In2Ga4O9 in P-3c1; DFT-r2SCAN; a-axis lattice thermal conductivity at room temperature (r2SCAN, phonon BTE): 6.34 W m⁻¹ K⁻¹; b-axis κl at room temperature obtained by solving the BTE with the r²SCAN functional: 6.34 W m⁻¹ K⁻¹; lattice thermal conductivity κL in the c direction at room temperature from the phonon BTE with the r2SCAN functional: 8.68 W m⁻¹ K⁻¹; mean free path above which phonons carry half of the heat at room temperature (Boltzmann transport, r²SCAN): 43.6 nm; mean κ_lat at room temperature with no phonon–isotope scattering (r2SCAN phonon BTE): 7.19 W m⁻¹ K⁻¹; four-phonon (4ph) share of scattering among the phonons responsible for heat transport at room temperature from the Peierls–Boltzmann equation in r2SCAN: 7.0 %
FrAlS2 in C2/c; r2SCAN+rVV10 shifted to the HSE06 gap; direct absorption edge (α = 1 μm⁻¹): 4.99 eV; theoretical onset–gap separation (E_onset − E_gap): 0.67 eV; direct absorption edge (α = 10 μm⁻¹): 5.32 eV; α_direct at λ = 589 nm: 0.00 per μm; maximum theoretical PV efficiency for a 0.5-micrometer-thick absorber (direct absorption only): 0.0 %
MgPt2Au8 in C2/m; DFT-r2SCAN; 5d-projected electron count per Pt site in the occupied bands: 9.2; platinum 5d band centre (filled states only, Fermi level at zero): -2.57 eV; 5d-projected electron count per Au site in the occupied bands: 9.8; gold 5d band centre (filled states only, Fermi level at zero): -4.52 eV
La2Rh5Cu5 in Pmmm; DFT-r2SCAN; width of the photon-energy range with hyperbolic dispersion: 0.00 eV; ⟨ε2^inter⟩ (800–2500 nm): 48
Sr3Rh2Ga2 in Pbcm; DFT-r2SCAN; E_f: -0.55 eV per atom
SrSn2Cl6·5H2O in C2/c; r2SCAN+rVV10; 1s-projected electron count per H site in the occupied bands: 0.4; DOS-weighted average of E − E_VBM over occupied H 1s states: -7.38 eV; 3p-projected electron count per Cl site in the occupied bands: 5.5; DOS-weighted average of E − E_VBM over occupied Cl 3p states: -2.02 eV
SiP in R-3m; HSE06+D3(BJ); theoretical direct gap Eg,dir: 2.645 eV [lab value: SiP (Cmc21): band gap 1.71 eV]
TaNb3Mn8Sn4 in Pm-3m; DFT-PBEsol; theoretical VBM–CBM gap: 0.00 eV
Ba3AlHO4 in Pnma; DFT-r2SCAN; DOS effective mass md* of the conduction band: 2.0 m_e; conduction band effective density of states Nc at room temperature: 7.2e+19 per cm³; energy difference between the first and second conduction bands: 0.09 eV; hole effective mass: 3.8 m_e; DOS effective mass m*_DOS (holes): 5.1 m_e; NV (300 K): 2.9e+20 per cm³
YBr3 in R-3; r2SCAN+D3(BJ); elastic tensor component C13: 3.35 GPa; elastic tensor component C33: 17.75 GPa; elastic tensor component C44: 4.36 GPa; polycrystalline Poisson's ratio ν (Hill average): 0.273
gamma-tungsten oxide (W18O49); DFT-r2SCAN; spin magnetic moment of W: 0.00 Bohr magnetons
Pb2B2O5 in P1; DFT-r2SCAN; largest linear electro-optic coefficient: 2.32 pm/V; largest EO figure of merit n³r: 20.0 pm/V; largest n³r divided by the dielectric constant along the field: 1.37 pm/V
FrPtSb in P21/c; r2SCAN+rVV10; platinum 5d density of states at the Fermi energy per eV per platinum atom: 0.18; antimony 5s density of states at the Fermi energy per eV per antimony atom: 0.011; antimony 5p density of states at the Fermi energy per eV per antimony atom: 0.47
TiNb2AlB8 in P6/mmm; DFT-r2SCAN; shortest B–B bond length: 1.75 angstrom; Ti–B nearest-neighbor distance: 2.37 angstrom; Al–B nearest-neighbor distance: 2.38 angstrom; Nb–B nearest-neighbor distance: 2.43 angstrom
CaF2 in Fm-3m, O on F's site; DFT-HSE06; spectral width of the emission at room temperature (e⁻ capture, initial q = 0): 0.83 eV
Al2GeO4(OH)2 in C2/c; DFT-r2SCAN; b-axis hole effective mass: 8.9 m_e; hole mass 19° off the a-axis: 9.3 m_e; hole effective mass at 19° from the c* axis: 14 m_e
Ca2Al2Sn2O9 in Pbcn, Sn on Ca's site; r2SCAN with HSE06 band edges (remark: further charges may be stable); emission FWHM at room temperature for hole capture in charge state 0: 0.65 eV
VO2 in P1; r2SCAN+U; elastic constant C45: 8.5 GPa; elastic constant C46: -5.8 GPa; elastic constant C56: -1.5 GPa
HfZrRu2 in Fm-3m; derived from Eliashberg theory (on r2SCAN's linear response, with PBEsol's spin-orbit correction); clean-limit depairing current density: 0.00 MA/cm²
Ti2MoAl in Fm-3m; DFT-r2SCAN; reflectance dip wavelength: 420 nm; R_min at the reflectivity dip: 51 %
wüstite (FeO); r2SCAN+U, Reuss's bound, as under hydrostatic pressure; bulk modulus B: 142 GPa [lab value: bulk modulus 153 GPa (wustite, isothermal)]
CdCl2-type NiI2; r2SCAN+U+rVV10 and HSE06; band center of the strongest IR absorption: 148 cm-1; maximum IR mode intensity: 184 km/mol; total infrared intensity: 201 km/mol; max. polar LO freq.: 189 cm-1
Ti3V2Sb(PO4)6 in R3; r2SCAN+U; EFG Vzz (Sb): -2.82 ×10²¹ V/m²; asymmetry parameter of the electric field gradient at Sb: 0.00; magnitude of the Sb quadrupole coupling constant: 37.0 MHz; max. NQR freq. (Sb): 11.1 MHz
Mg5Bi in Cmmm; DFT-r2SCAN; lightness (L*): 89; a* (CIELAB colour): 0.00; CIE 1976 b* coordinate: -1; metric chroma C*ab: 1